DFT results

WO3 (tungstia) (space group #57), +1.5% uniaxial strain along [100] by DFT-PBEsol -> average volume per atom 14 Å3/atom [experimental value: unstrained WO3 (P21/c): volume 13.22 Å³/atom (diffraction)]
ZrNb2Ga4 (space group #139) by DFT-r2SCAN -> average volume per atom 17 Å3/atom
Pd5PbBi (space group #123) by DFT-r2SCAN -> average volume per atom 19 Å3/atom
TiCoB (space group #63) by DFT-r2SCAN -> average volume per atom 11 Å3/atom
CaAu3Sb2 (space group #71) by DFT-r2SCAN -> average volume per atom 23 Å3/atom
CaScNi2Al4 (space group #38) by DFT-r2SCAN -> average volume per atom 17 Å3/atom
Ta2VRh5 (space group #55) by DFT-r2SCAN -> average volume per atom 15 Å3/atom
Ta2PtTe6 (space group #12) by r²SCAN+rVV10 -> average volume per atom 27 Å3/atom
MoCuAl2 (space group #123), +2.4% biaxial strain in the (100) plane by DFT-PBEsol -> average volume per atom 14 Å3/atom
ZrRhAgSn (space group #216) by DFT-PBEsol -> average volume per atom 18 Å3/atom
NbPdGa (space group #42) by DFT-HSE06 -> average volume per atom 15 Å3/atom
Co20Al3B6 (space group #225) by DFT-r2SCAN -> average volume per atom 10 Å3/atom